r²SCAN+rVV10 run on rhombohedral Bi finished: vibrational entropy (50 K) = 14.3 J/(mol K), vibrational entropy (100 K) = 28.4 J/(mol K), vibrational entropy (200 K) = 44.7 J/(mol K), vibrational entropy (298 K) = 54.5 J/(mol K), vibrational entropy (600 K) = 71.8 J/(mol K), vibrational entropy (1000 K) = 84.6 J/(mol K); vs experimental value: standard entropy = 56.7 J/(mol K) (298.15 K, evaluated compilation)
r2SCAN meta-GGA run on NaYSiS₄ in P2₁ finished: vibrational entropy (50 K) = 22.4 J/(mol K), vibrational entropy (100 K) = 68.6 J/(mol K), vibrational entropy (200 K) = 148.4 J/(mol K), vibrational entropy (298 K) = 206.5 J/(mol K), vibrational entropy (600 K) = 319.9 J/(mol K), vibrational entropy (1000 K) = 407.4 J/(mol K)
r²SCAN+U run on melilite-type Eu₂MnSi₂O₇ finished: vibrational entropy (50 K) = 29 J/(mol K), vibrational entropy (100 K) = 85 J/(mol K), vibrational entropy (200 K) = 185 J/(mol K), vibrational entropy (298 K) = 263 J/(mol K), vibrational entropy (600 K) = 434 J/(mol K), vibrational entropy (1000 K) = 577 J/(mol K)
r²SCAN+rVV10 run on ZnBeTe₂ in Pmn2₁ finished: vibrational entropy (50 K) = 19.2 J/(mol K), vibrational entropy (100 K) = 50.8 J/(mol K), vibrational entropy (200 K) = 100.0 J/(mol K), vibrational entropy (298 K) = 134.4 J/(mol K), vibrational entropy (600 K) = 200.0 J/(mol K), vibrational entropy (1000 K) = 250.0 J/(mol K)
r2SCAN meta-GGA run on V₅Sb₄ in I4/m finished: vibrational entropy (50 K) = 27.0 J/(mol K), vibrational entropy (100 K) = 95.4 J/(mol K), vibrational entropy (200 K) = 214.2 J/(mol K), vibrational entropy (298 K) = 296.1 J/(mol K), vibrational entropy (600 K) = 447.3 J/(mol K), vibrational entropy (1000 K) = 560.7 J/(mol K)
r2SCAN meta-GGA run on Ca₂LaAgF₈ in I4/mmm finished: vibrational entropy (50 K) = 24 J/(mol K), vibrational entropy (100 K) = 90 J/(mol K), vibrational entropy (200 K) = 224 J/(mol K), vibrational entropy (298 K) = 325 J/(mol K), vibrational entropy (600 K) = 523 J/(mol K), vibrational entropy (1000 K) = 673 J/(mol K)
r²SCAN+rVV10 run on Cu₂HgSnTe₃S in Cm finished: vibrational entropy (50 K) = 68.0 J/(mol K), vibrational entropy (100 K) = 151.2 J/(mol K), vibrational entropy (200 K) = 268.0 J/(mol K), vibrational entropy (298 K) = 343.2 J/(mol K), vibrational entropy (600 K) = 479.2 J/(mol K), vibrational entropy (1000 K) = 580.8 J/(mol K)
r2SCAN meta-GGA run on CaTi(BO₃)₂ in R3̄ finished: vibrational entropy (50 K) = 5 J/(mol K), vibrational entropy (100 K) = 27 J/(mol K), vibrational entropy (200 K) = 87 J/(mol K), vibrational entropy (298 K) = 143 J/(mol K), vibrational entropy (600 K) = 273 J/(mol K), vibrational entropy (1000 K) = 387 J/(mol K)
r²SCAN+rVV10 run on KVH₂Cl₈ in P1̄ finished: vibrational entropy (50 K) = 74 J/(mol K), vibrational entropy (100 K) = 170 J/(mol K), vibrational entropy (200 K) = 313 J/(mol K), vibrational entropy (298 K) = 413 J/(mol K), vibrational entropy (600 K) = 601 J/(mol K), vibrational entropy (1000 K) = 745 J/(mol K)
r2SCAN meta-GGA run on Cs₂CuF₄ in Cmce finished: vibrational entropy (50 K) = 37.8 J/(mol K), vibrational entropy (100 K) = 95.9 J/(mol K), vibrational entropy (200 K) = 184.1 J/(mol K), vibrational entropy (298 K) = 245.0 J/(mol K), vibrational entropy (600 K) = 361.2 J/(mol K), vibrational entropy (1000 K) = 449.4 J/(mol K)
r²SCAN+U run on Sr₆InCr(BO₃)₆ in R3̄ finished: vibrational entropy (50 K) = 35 J/(mol K), vibrational entropy (100 K) = 147 J/(mol K), vibrational entropy (200 K) = 381 J/(mol K), vibrational entropy (298 K) = 576 J/(mol K), vibrational entropy (600 K) = 1008 J/(mol K), vibrational entropy (1000 K) = 1376 J/(mol K)
r2SCAN meta-GGA run on Y₂Si₂O₇ in P2₁/m finished: vibrational entropy (50 K) = 9 J/(mol K), vibrational entropy (100 K) = 40 J/(mol K), vibrational entropy (200 K) = 116 J/(mol K), vibrational entropy (298 K) = 183 J/(mol K), vibrational entropy (600 K) = 334 J/(mol K), vibrational entropy (1000 K) = 464 J/(mol K)
r²SCAN+rVV10 run on SrSnOTe in Pnma finished: vibrational entropy (50 K) = 25.6 J/(mol K), vibrational entropy (100 K) = 63.6 J/(mol K), vibrational entropy (200 K) = 116.4 J/(mol K), vibrational entropy (298 K) = 152.0 J/(mol K), vibrational entropy (600 K) = 218.4 J/(mol K), vibrational entropy (1000 K) = 268.8 J/(mol K)
r2SCAN meta-GGA run on CsNi(CN)2Cl in I4/mmm finished: vibrational entropy (50 K) = 34.3 J/(mol K), vibrational entropy (100 K) = 78.4 J/(mol K), vibrational entropy (200 K) = 147.7 J/(mol K), vibrational entropy (298 K) = 198.8 J/(mol K), vibrational entropy (600 K) = 301.0 J/(mol K), vibrational entropy (1000 K) = 382.2 J/(mol K)
r²SCAN+rVV10 run on Mg₂P₂Se₆ in R3̄ finished: vibrational entropy (50 K) = 38 J/(mol K), vibrational entropy (100 K) = 112 J/(mol K), vibrational entropy (200 K) = 233 J/(mol K), vibrational entropy (298 K) = 318 J/(mol K), vibrational entropy (600 K) = 483 J/(mol K), vibrational entropy (1000 K) = 608 J/(mol K)
r²SCAN+rVV10 run on orthorhombic Bi₂Se₃ finished: vibrational entropy (50 K) = 46.0 J/(mol K), vibrational entropy (100 K) = 104.5 J/(mol K), vibrational entropy (200 K) = 181.5 J/(mol K), vibrational entropy (298 K) = 229.5 J/(mol K), vibrational entropy (600 K) = 315.5 J/(mol K), vibrational entropy (1000 K) = 379.0 J/(mol K); vs experimental value: Bi2Se3 (R-3m): standard entropy = 245.1 J/(mol K) (polycrystal, 298 K, EMF of concentration cells)
r²SCAN+rVV10 run on ordered CdSnSb₁.₅P₀.₅ in C2 finished: vibrational entropy (50 K) = 32.8 J/(mol K), vibrational entropy (100 K) = 73.2 J/(mol K), vibrational entropy (200 K) = 130.4 J/(mol K), vibrational entropy (298 K) = 167.6 J/(mol K), vibrational entropy (600 K) = 235.6 J/(mol K), vibrational entropy (1000 K) = 286.0 J/(mol K)
r2SCAN meta-GGA run on MgTi₂O₅ in Cmc2₁ finished: vibrational entropy (50 K) = 4.0 J/(mol K), vibrational entropy (100 K) = 23.2 J/(mol K), vibrational entropy (200 K) = 76.8 J/(mol K), vibrational entropy (298 K) = 128.8 J/(mol K), vibrational entropy (600 K) = 245.6 J/(mol K), vibrational entropy (1000 K) = 341.6 J/(mol K); vs experimental value: MgTi2O5 (Cmcm): standard entropy = 127.3 J/(mol K) (298 K)
r2SCAN meta-GGA run on Nb₂CAs MAX phase finished: vibrational entropy (50 K) = 3.6 J/(mol K), vibrational entropy (100 K) = 22.0 J/(mol K), vibrational entropy (200 K) = 61.2 J/(mol K), vibrational entropy (298 K) = 92.4 J/(mol K), vibrational entropy (600 K) = 155.2 J/(mol K), vibrational entropy (1000 K) = 204.8 J/(mol K)
r2SCAN meta-GGA run on YRh₃B₂ in P6/mmm finished: vibrational entropy (50 K) = 16.2 J/(mol K), vibrational entropy (100 K) = 52.8 J/(mol K), vibrational entropy (200 K) = 117.6 J/(mol K), vibrational entropy (298 K) = 166.2 J/(mol K), vibrational entropy (600 K) = 262.8 J/(mol K), vibrational entropy (1000 K) = 337.2 J/(mol K)
r²SCAN+rVV10 run on ThTe₂I₂ in C2/m finished: vibrational entropy (50 K) = 58.0 J/(mol K), vibrational entropy (100 K) = 122.0 J/(mol K), vibrational entropy (200 K) = 201.0 J/(mol K), vibrational entropy (298 K) = 249.5 J/(mol K), vibrational entropy (600 K) = 335.5 J/(mol K), vibrational entropy (1000 K) = 399.0 J/(mol K)
r2SCAN meta-GGA run on BaTa2O6 in Pbam finished: vibrational entropy (50 K) = 19.8 J/(mol K), vibrational entropy (100 K) = 59.4 J/(mol K), vibrational entropy (200 K) = 136.8 J/(mol K), vibrational entropy (298 K) = 199.8 J/(mol K), vibrational entropy (600 K) = 335.7 J/(mol K), vibrational entropy (1000 K) = 444.6 J/(mol K)
r²SCAN+rVV10 run on ZnInGaTe₄ in I4̄ finished: vibrational entropy (50 K) = 54.6 J/(mol K), vibrational entropy (100 K) = 129.5 J/(mol K), vibrational entropy (200 K) = 233.8 J/(mol K), vibrational entropy (298 K) = 300.3 J/(mol K), vibrational entropy (600 K) = 420.0 J/(mol K), vibrational entropy (1000 K) = 508.9 J/(mol K)
r2SCAN meta-GGA run on LaRhSbO₆ in P312 finished: vibrational entropy (50 K) = 14.4 J/(mol K), vibrational entropy (100 K) = 47.7 J/(mol K), vibrational entropy (200 K) = 117.9 J/(mol K), vibrational entropy (298 K) = 179.1 J/(mol K), vibrational entropy (600 K) = 313.2 J/(mol K), vibrational entropy (1000 K) = 422.1 J/(mol K)
r2SCAN meta-GGA run on Ca3LaRhO6 in R-3c finished: vibrational entropy (50 K) = 16 J/(mol K), vibrational entropy (100 K) = 62 J/(mol K), vibrational entropy (200 K) = 164 J/(mol K), vibrational entropy (298 K) = 248 J/(mol K), vibrational entropy (600 K) = 421 J/(mol K), vibrational entropy (1000 K) = 557 J/(mol K)
r2SCAN meta-GGA run on Cs₃PuO₄(OH)₂·3H₂O in C2/c finished: vibrational entropy (50 K) = 78 J/(mol K), vibrational entropy (100 K) = 178 J/(mol K), vibrational entropy (200 K) = 338 J/(mol K), vibrational entropy (298 K) = 458 J/(mol K), vibrational entropy (600 K) = 714 J/(mol K), vibrational entropy (1000 K) = 930 J/(mol K)
r2SCAN meta-GGA run on Sr₂AgPtO₆ in P2₁/c finished: vibrational entropy (50 K) = 22 J/(mol K), vibrational entropy (100 K) = 74 J/(mol K), vibrational entropy (200 K) = 173 J/(mol K), vibrational entropy (298 K) = 251 J/(mol K), vibrational entropy (600 K) = 410 J/(mol K), vibrational entropy (1000 K) = 534 J/(mol K)
r²SCAN+U run on 2H delafossite CuCrO₂ finished: vibrational entropy (50 K) = 5.6 J/(mol K), vibrational entropy (100 K) = 19.6 J/(mol K), vibrational entropy (200 K) = 48.8 J/(mol K), vibrational entropy (298 K) = 75.2 J/(mol K), vibrational entropy (600 K) = 134.0 J/(mol K), vibrational entropy (1000 K) = 182.4 J/(mol K)
r2SCAN meta-GGA run on ZnSe in R3m finished: vibrational entropy (50 K) = 9.6 J/(mol K), vibrational entropy (100 K) = 26.6 J/(mol K), vibrational entropy (200 K) = 54.2 J/(mol K), vibrational entropy (298 K) = 72.4 J/(mol K), vibrational entropy (600 K) = 106.4 J/(mol K), vibrational entropy (1000 K) = 131.6 J/(mol K); vs experimental value: ZnSe (F-43m): standard entropy = 16.8 cal/(mol K) (298 K)
r2SCAN meta-GGA run on Lu₂GeO₅ in Pnma finished: vibrational entropy (50 K) = 11.2 J/(mol K), vibrational entropy (100 K) = 40.8 J/(mol K), vibrational entropy (200 K) = 104.8 J/(mol K), vibrational entropy (298 K) = 159.2 J/(mol K), vibrational entropy (600 K) = 279.2 J/(mol K), vibrational entropy (1000 K) = 376.0 J/(mol K)
r²SCAN+U run on double perovskite Ba₂CoMoO₆ finished: vibrational entropy (50 K) = 17 J/(mol K), vibrational entropy (100 K) = 63 J/(mol K), vibrational entropy (200 K) = 156 J/(mol K), vibrational entropy (298 K) = 231 J/(mol K), vibrational entropy (600 K) = 386 J/(mol K), vibrational entropy (1000 K) = 509 J/(mol K)
r2SCAN meta-GGA run on SrS in Pm-3m finished: vibrational entropy (50 K) = 11.2 J/(mol K), vibrational entropy (100 K) = 30.2 J/(mol K), vibrational entropy (200 K) = 58.6 J/(mol K), vibrational entropy (298 K) = 77.2 J/(mol K), vibrational entropy (600 K) = 111.4 J/(mol K), vibrational entropy (1000 K) = 136.6 J/(mol K); vs experimental value: SrS (Fm-3m): standard entropy = 16.3 cal/(mol K) (298.15 K, low-temperature calorimetry)